First-principles data

Task: estimate the r²SCAN+D3(BJ) result for Cd substituting for Ag in CaAgSeCl (space group R-3m) (1 in 8).
Answer: lattice parameter a 4.247 angstrom, c lattice constant 37.54 angstrom, avg. dopant–NN distance (7 neighbors) 2.866 angstrom and relative change in mean atomic volume 1.119 %

Q: What does r²SCAN give for the Al(Ga) defect (5-fold site) in Ga₃ZnIr₄Ca₂ (space group P4̄m2, #115) (16.7% Al)?
A: The lattice parameter a is 4.250 angstrom, the c lattice constant is 10.01 angstrom, the avg. dopant–NN distance (5 neighbors) is 2.446 angstrom and the relative change in mean atomic volume is 0.335 %.

Task: estimate the HSE06+D3 result for C30H18 (space group P21/c) (at 4 GPa).
Answer: lattice parameter a 8.949 angstrom, unit-cell parameter b 13.86 angstrom, c lattice constant 6.220 angstrom, density 1.659 g/cm^3, average nearest-neighbor distance ⟨d_NN⟩ 1.157 angstrom and minimum first-shell coordination distance d_min of C 1.075 angstrom
Experiment gives C30H18 (P21/c) a = 9.315, b = 14.983, c = 6.506 Å (single crystal, 100 K, single-crystal diffraction, on the paper's own axes).

Task: estimate the BLYP result for B19 TiPt (space group Pmma).
Answer: lattice parameter a 4.711 angstrom, unit-cell parameter b 2.811 angstrom and c lattice constant 4.955 angstrom
In experiments on TiPt (Pmma), a = 4.592, b = 2.761, c = 4.838 Å (powder, on the paper's own axes).

Q: What does r²SCAN give for NiPdScMg (space group F4̄3m, #216)?
A: The lattice parameter a is 6.326 angstrom.

Task: estimate the HSE result for Ba2TiSnO6 (space group Fm-3m).
Answer: lattice parameter a 8.096 angstrom, density 6.726 g/cm^3, average nearest-neighbor distance ⟨d_NN⟩ 2.162 angstrom and average distance from Ba to its 12 nearest neighbors 2.863 angstrom

Task: estimate the r²SCAN result for Sb₃Te₂ (space group C2/m, #12).
Answer: lattice parameter a 7.491 angstrom, unit-cell parameter b 4.297 angstrom, c lattice constant 10.57 angstrom, density 6.387 g/cm^3, average nearest-neighbor distance ⟨d_NN⟩ 3.003 angstrom and average distance from Te to its 6 nearest neighbors 3.284 angstrom

Task: estimate the GGA-PBEsol result for a (010) thin film of SnRuSe (about 9 Å thick (on the ordered crystal's own axes)).
Answer: lattice parameter a 6.426 angstrom, unit-cell parameter b 6.432 angstrom, average nearest-neighbor distance ⟨d_NN⟩ 2.447 angstrom and thickness d from the bottommost to the topmost atom 8.231 angstrom

Task: estimate the r²SCAN result for RbSiH₂ (space group C2, #5).
Answer: lattice parameter a 11.73 angstrom, unit-cell parameter b 5.474 angstrom, c lattice constant 7.988 angstrom, density 1.981 g/cm^3, average nearest-neighbor distance ⟨d_NN⟩ 1.873 angstrom and lattice parameter β (conventional cell) 130.9 degrees

Q: What does revPBE+D3 give for orthorhombic barium bromide?
A: The lattice parameter a is 8.233 angstrom, the unit-cell parameter b is 4.969 angstrom and the c lattice constant is 9.926 angstrom.
In the lab, it shows a = 8.276, b = 4.956, c = 9.919 Å (diffraction, on the paper's own axes).

Task: estimate the r²SCAN result for In₅PAs₂Sb₂ (space group I4̄m2, #119).
Answer: lattice parameter a 4.433 angstrom, c lattice constant 31.03 angstrom, density 5.438 g/cm^3, average nearest-neighbor distance ⟨d_NN⟩ 2.689 angstrom and separation of the closest pair of atoms 2.610 angstrom

Q: What does GGA-PBEsol give for Pd₅FeSb (space group P4/mmm, #123)?
A: The lattice parameter a is 3.914 angstrom, the c lattice constant is 7.318 angstrom, the density is 10.51 g/cm^3, the average nearest-neighbor distance ⟨d_NN⟩ is 2.669 angstrom, the minimum first-shell coordination distance d_min of Sb is 2.656 angstrom and the longest Sb bond length in the first coordination shell is 2.656 angstrom.